crystal & space group & system & functional & remark & result & experiment \\
\hline
SrAgSeF & P4/nmm & holes & HSE06 with spin–orbit coupling & - & Seebeck coefficient at 300 K (doping 1e+18 per cm³) 531 μV/K; Seebeck coefficient at 300 K (doping 1e+19 per cm³) 334 μV/K; Seebeck coefficient at 300 K (doping 1e+20 per cm³) 153 μV/K; Seebeck coefficient at 300 K (doping 1e+21 per cm³) 63 μV/K & - \\
CaLa4Mg & P4/mmm & - & r²SCAN & - & shear modulus 14.2 GPa; Young's modulus 35.4 GPa; Poisson ratio 0.25; density 4.63 g/cm³; hydrostatic bulk modulus 23.3 GPa; universal anisotropy index 2.7 & - \\
Au$_2$CdO$_4$ & I4$_1$/a, No. 88 & - & r²SCAN & - & field gradient Vzz (Cd) 6.06 ×10²¹ V/m²; field gradient's asymmetry (Cd) 0.00; field gradient Vzz (O) -12.7 ×10²¹ V/m²; field gradient's asymmetry (O) 0.52; quadrupole coupling size (O) 7.89 MHz; highest NQR line (O) 2.26 MHz & - \\
Au$_3$ScSn$_4$Sr$_2$ & P$\bar{4}$m2, No. 115 & - & r²SCAN & - & width of hyperbolic range 0.00 eV; mean interband ε2 from 800 to 2500 nm 23 & - \\
ScCuAl2 & P4/mmm & - & RPA@r²SCAN & - & energy of formation -0.35 eV/atom & - \\
GaI$_4$Y & C2/m, No. 12 & nanosheet, 2 ML & LDA & - & cleavage energy 0.18 J/m2 & - \\
RbAlTi3O8 & Cm & - & r²SCAN & - & volume 11.4 Å³/atom & - \\
AgAl$_3$As$_2$Te$_2$ & P$\bar{4}$m2, No. 115 & - & r²SCAN+rVV10 and r²SCAN & - & strongest Raman line 105 cm-1; strongest Raman line percent of area 35; strongest Raman line efficiency 1000 ×10⁻⁹ per cm per sr; total Raman efficiency 2900 ×10⁻⁹ per cm per sr; mean electronic permittivity 8.00 & - \\
S$_3$Sc$_2$ & Immm, No. 71 & - & HSE06 & - & theoretical smallest direct gap 2.726 eV & S3Sc2 (Fddd): band gap = 2.8 eV \\
BaCuFTe & P4/nmm, No. 129 & - & r²SCAN & - & energy of formation -2.14 eV/atom & - \\
CuTe on Si(110) & - & - & r²SCAN with HSE06 band edges & this method failed its lab check & electron barrier 0.54 eV; hole barrier 0.58 eV & - \\
NiPdSc$_3$ & P2$_1$/m, No. 11 & - & r²SCAN & - & states at the Fermi level per eV per atom of its element (Sc 3d) 1.03; states at the Fermi level per eV per atom of its element (Ni 3d) 0.30; states at the Fermi level per eV per atom of its element (Pd 4d) 0.12 & - \\
V6GeSi & Pm-3 & - & r²SCAN & the magnetic order is undecided & net moment 0.17 μB/atom & - \\
HfV(PO4)3 & R3c & - & r²SCAN & - & mean Bader basin volume (Hf) 9.8 Å³; mean Bader basin volume (V) 6.3 Å³; mean Bader basin volume (P) 2.8 Å³; mean Bader basin volume (O) 16.2 Å³ & - \\
C$_4$H$_8$Br$_2$N$_4$ & P2$_1$/c, No. 14 & - & r²SCAN+rVV10 & - & electrons per atom (filled shells, Br 4p) 5.4; band centre from the valence band top (filled shells, Br 4p) -1.03 eV & - \\
AuRh$_2$Zn$_9$ & P4/mmm, No. 123 & - & r²SCAN & - & reflectance (450 nm) 52 %; reflectance (550 nm) 58 %; reflectance (633 nm) 64 %; reflectance (650 nm) 67 % & - \\
F$_5$ITl$_2$ & P$\bar{1}$, No. 2 & - & r²SCAN+rVV10 & - & energy above hull 123 meV/atom; cohesive energy 3.02 eV/atom; density 6.92 g/cm³; formation energy with spin-orbit coupling -1.645 eV/atom & - \\
InLiMo$_3$O$_8$ & P3m1, No. 156 & $\mathrm{Va_{Mo}}$ & r²SCAN with HSE06 band edges & - & unpaired electrons (charge +2) 0.00; unpaired electrons (charge +1) 1; unpaired electrons (charge 0) 0.00; unpaired electrons (charge -1) 1; unpaired electrons (charge -2) 0.00 & - \\
C8H12O2 & P21 & - & r²SCAN+rVV10 & - & volume 8.0 Å³/atom & volume = 8.87 Å³/atom (298 K, diffraction) \\
P63/mmc MoS2(0001) on P3121 GaPO4(0001) & - & - & r²SCAN+rVV10 & - & work of separation 0.30 J/m² & - \\
N$_2$O$_2$S$_2$Se & C2/c, No. 15 & - & r²SCAN+rVV10 & - & electron mass (at 5° from a) 1.8 m_e; electron mass (along b) 5.2 m_e; electron mass (at 5° from the normal to the ab plane) 14 m_e & - \\
ordered Cd$_{0.5}$Zn$_{0.5}$Se & P$\bar{4}$m2, No. 115 & at a temperature of 300 K & r²SCAN+rVV10 & - & lattice thermal conductivity (a) 6.9 W/(m K); lattice thermal conductivity (b) 6.9 W/(m K); lattice thermal conductivity (c) 6.0 W/(m K) & - \\
ReSnO$_{4}$Cl & No. 31 & - & r²SCAN+rVV10 & - & mean Bader charge (Sn) 1.52 e; mean Bader charge (Re) 2.97 e; mean Bader charge (O) -0.95 e; mean Bader charge (Cl) -0.68 e & - \\
FeNiP$_6$ & C2/m, No. 12 & (001)-oriented surface, terminated by P over 2 P and, on the other side, terminated by 2 P over Ni$_2$P$_2$ & r²SCAN & - & mean surface energy 1.55 J/m²; mean tensile surface stress averaged over directions -0.5 N/m & - \\
BiRhSe & P2$_1$3, No. 198 & - & HSE06 & - & theoretical band gap 0.74 eV & - \\
Al$_3$Ba$_4$F$_4$O$_{20}$P$_4$Ti & P$\bar{1}$, No. 2 & - & r²SCAN & - & mean Bader charge (Ba) 1.71 e; mean Bader charge (Al) 2.62 e; mean Bader charge (Ti) 2.40 e; mean Bader charge (P) 3.88 e; mean Bader charge (O) -1.45 e; mean Bader charge (F) -0.87 e & - \\
Cl$_2$Tl & I4$_1$/a, No. 88 & - & r²SCAN+rVV10 & - & bulk over shear modulus 4.07; longitudinal sound speed 2.30 km/s; transverse sound speed 0.99 km/s; mean sound speed 1.12 km/s; Debye temperature 106 K; minimum lattice thermal conductivity 0.24 W/(m K) & - \\
C$_9$H$_9$ClCuN$_5$ & P$\bar{1}$, No. 2 & (100)-oriented surface, terminated by H (out of CNH) over C (out of CH), 2 H (out of C$_2$H$_3$), C$_2$H (out of C$_2$H$_3$), H (out of CH), C, CN (out of CNH) and N, from the bulk band edges & HSE06 & - & surface electron affinity 1.89 eV & - \\
BiO$_6$ScSr$_2$ & P2$_1$/c, No. 14 & $\mathrm{Va_{Sc}}$ & r²SCAN with HSE06 band edges & - & unpaired electrons (charge +3) 0.00; unpaired electrons (charge +2) 1; unpaired electrons (charge +1) 0.00; unpaired electrons (charge 0) 1; unpaired electrons (charge -1) 0.00; unpaired electrons (charge -3) 0.00 & - \\
Ba$_4$Cu$_3$GdO$_9$ & Pm$\bar{3}$n, No. 223 & (211)-oriented surface & r²SCAN & - & surface energy 1.09 J/m2 & - \\
YPdSb2 & P4/nmm & - & r²SCAN & - & states at the Fermi level per eV per atom of its element (Y 4d) 0.57; states at the Fermi level per eV per atom of its element (Pd 4d) 0.41; states at the Fermi level per eV per atom of its element (Sb 5s) 0.032; states at the Fermi level per eV per atom of its element (Sb 5p) 0.50 & - \\
As$_2$Ca$_2$Cl$_2$OTi$_2$ & I4/mmm, No. 139 & under biaxial strain of +1.5% in the (001) plane & MS-B86bl & - & net moment 0.17 μB/atom & - \\